Computed values

CaZn2Sb2 (space group P-3m1), +2% biaxial strain in the (0001) plane; DFT (PBEsol); atomic volume: 25.4 A^3/atom; vs measured: unstrained CaZn2Sb2 (P-3m1): volume = 25.50 Å³/atom (diffraction)